Calculated properties

Formula	Space group	Case	Functional	Remark	Calculated band-gap energy [eV]	experimental value
scheelite-type HfGeO$_{4}$	-	-	DFT-HSE06	-	6.25	-
NaAlHfO4	I-4	on the lattice of NaAlVO4	r2SCAN+rVV10	-	4.96	-
WNi$_{3}$Pd	No. 8	-	rVV10	-	0.00	-
CrTi$_{4}$S$_{8}$	No. 166	-	DFT-HSE06	-	0.00	-
CaIrN	No. 131	-	DFT-HSE06	-	0.00	-
Hf$_{2}$ZrO$_{6}$	No. 87	-	r2SCAN0	-	7.36	-
Y$_{2}$Zr$_{3}$O$_{9}$	No. 2	-	DFT-HSE06	-	5.44	-
pyrite PdSe$_{2}$	-	-	HISS	-	0.00	PdSe2 (Pbca): band gap 0.4 eV (powder, resistivity)
Y$_{2}$Fe$_{4}$AlSi$_{3}$	No. 38	-	DFT-r2SCAN	-	0.00	-
BeMg$_{3}$Te$_{4}$	No. 8	-1.5% uniaxial strain along [010], other dimensions held	DFT-HSE06	-	3.11	-
Mn2CuSnGe	Pmma	-	DFT-r2SCAN	-	0.00	-
Fe$_{6}$InSi	No. 166	no spin	DFT (LDA)	-	0.00	-
PdPS	Pbcn	sheet, 1 layer	HSE06+D3	-	2.27	bulk PdPS (Pbcn): optical gap 1.38 eV (single crystal, 298 K, optical transmission)
Ga2Al4N3P3	Cm	-2% biaxial strain in the (100) plane	mTASK	-	1.03	-
CrPaZrO$_{6}$	No. 163	-	DFT-HSE06	-	3.53	-
AlB$_{3}$As$_{4}$	No. 160	at 5 GPa	DFT-HSE06	-	0.56	-
LiYbBi	No. 186	-	DFT-HSE06	-	0.26	-
Ag$_{3}$Sc$_{3}$ZrS$_{8}$	No. 166	-	DFT-HSE06	-	2.16	-
Zn2In3	-	(100) film, about 11 Å thick, with Ga for the outermost In	DFT-HSE06	-	0.00	-
La$_{6}$GeS$_{4}$	No. 63	-	DFT-HSE06	-	0.00	-
K$_{2}$Cm$_{2}$Ti$_{3}$O$_{10}$	No. 139	-	DFT-r2SCAN	-	2.31	-
C$_{8}$H$_{30}$N$_{4}$O$_{12}$P$_{4}$	No. 2	-	DFT-HSE06	-	7.64	-
Cs$_{2}$Tl$_{3}$InBr$_{6}$	No. 12	-	DFT-HSE06	-	3.13	-
Fe$_{6}$O$_{7}$F$_{5}$	No. 5	-	DFT-HSE06	-	1.79	-
ZnSi0.375Ge0.625N2	Pna21	random alloy	DFT-HSE06	-	3.90	-
K$_{3}$PaV$_{2}$S$_{6}$	No. 12	-	DFT-HSE06	-	2.43	-
Ti$_{2}$Nb$_{4}$Mo$_{8}$AlAg	No. 12	-	r2SCAN+SOC	-	0.00	-
TcIrSi3	P-4c2	-	DFT-HSE06	-	1.46	-
YFeB$_{2}$O$_{6}$	No. 148	-	HISS	not the ground state	4.84	-
C$_{4}$O$_{2}$S$_{4}$	No. 14	at 1 GPa	HSE06+D3	-	3.48	-
GaSiSbN4	R3	-	DFT-HSE06	-	2.75	-
Sn$_{3}$S$_{4}$Te$_{2}$	No. 164	-	DFT-HSE06	-	0.00	-